Simulation summary

[hybrid DFT (HSE06)] ScGe2TaO8 (space group No. 82), neutral missing O atom (v_O) (site 2 of 2), calculated in a cell of 24 atoms: calculated largest energy gap near the Fermi level = 3.430 eV, calculated electronic gap between occupied and empty levels = 3.430 eV
[hybrid DFT (HSE06)] Na2Te3Mo3O16 (space group No. 5), neutral missing O atom (v_O) (site 8 of 8), calculated in a cell of 24 atoms: calculated largest energy gap near the Fermi level = 2.205 eV, calculated electronic gap between occupied and empty levels = 2.205 eV [experimental value: undoped Na2Te3Mo3O16 (C2): band gap 2.95 eV]
[hybrid DFT (HSE06)] Hf3Ba4O10 (space group No. 139), Pb at the Ba position (Pb_Ba) (9-fold site), on 1 of 8 sublattice sites: calculated largest energy gap near the Fermi level = 4.489 eV, calculated electronic gap between occupied and empty levels = 4.489 eV
[hybrid DFT (HSE06)] SnGe5SeTe5 (space group P1), Ga substituting for Sn, 1 in 4: calculated largest energy gap near the Fermi level = 0.592 eV, calculated electronic gap between occupied and empty levels = 0.000 eV
[DD-RSH-CAM] NbMnLaBaO6 (space group No. 1) (remark: not the ground state): calculated largest energy gap near the Fermi level = 4.631 eV, calculated electronic gap between occupied and empty levels = 4.631 eV, maximum atom-resolved spin moment = 4.498 μ_B
[DFT (PBEsol)] Na2Cu3Ge4O12 (space group P-1), Sb substituting for Ge (5-fold site), 1 in 8 (remark: not the ground state; doubtful): calculated largest energy gap near the Fermi level = 0.363 eV
[hybrid DFT (HSE06)] ordered Ba0.5Sr0.5SO4 (space group No. 164), vanadium at the S position, on 1 of 6 sublattice sites: calculated largest energy gap near the Fermi level = 4.482 eV, calculated electronic gap between occupied and empty levels = 1.485 eV, total spin magnetic moment of the cell = 1 μ_B, maximum atom-resolved spin moment = 0.352 μ_B
[TASK] KBaSb (space group P31m), Te substituting for Sb (next to 3 Ba and 6 K), 1 in 18: calculated largest energy gap near the Fermi level = 1.766 eV, calculated electronic gap between occupied and empty levels = 0.000 eV
[DFT (r2SCAN)] Na2CS3 (space group C2/c), neutral Li interstitial, 36-atom cell: calculated largest energy gap near the Fermi level = 1.541 eV, calculated electronic gap between occupied and empty levels = 0.000 eV
[hybrid DFT (HSE06)] ZnCu2SiS2Te2 (space group No. 42), I at the Te position (I_Te), on 1 of 8 sublattice sites: calculated largest energy gap near the Fermi level = 0.496 eV, calculated electronic gap between occupied and empty levels = 0.000 eV
[hybrid DFT (HSE06)] ordered In0.5Ga0.5P0.75As0.25 (space group No. 8), Al at the In position (Al_In) (next to 4 P), on 1 of 8 sublattice sites: calculated largest energy gap near the Fermi level = 1.421 eV, calculated electronic gap between occupied and empty levels = 1.421 eV
[hybrid DFT (HSE06)] ZnHgCd4Te6 (space group No. 146): calculated largest energy gap near the Fermi level = 1.270 eV, calculated electronic gap between occupied and empty levels = 1.270 eV
[HSE12] ordered In0.5Al0.5N (space group No. 8): calculated largest energy gap near the Fermi level = 2.866 eV, calculated electronic gap between occupied and empty levels = 2.866 eV [experimental value: In0.5Al0.5N (alloy, wurtzite, P63mc): optical gap 2.56 eV (film, sputtered on sapphire, degenerate n-type 10^20-10^21 cm-3, Burstein-Moss shifted)]
[rev-vdW-DF2] ZrBi2SrO6 (space group No. 146), neutral missing Zr atom (v_Zr), calculated in a cell of 40 atoms (remark: doubtful): calculated largest energy gap near the Fermi level = 1.266 eV
[DFT (r2SCAN)] ordered Ga0.2Al0.8P0.4As0.6 (space group No. 160), Si at the Ga position (Si_Ga), on 1 of 4 sublattice sites: calculated largest energy gap near the Fermi level = 1.474 eV, calculated electronic gap between occupied and empty levels = 0.000 eV
[hybrid DFT (HSE06)] Sn3GeSi2 (space group Cm): calculated largest energy gap near the Fermi level = 0.642 eV, calculated electronic gap between occupied and empty levels = 0.642 eV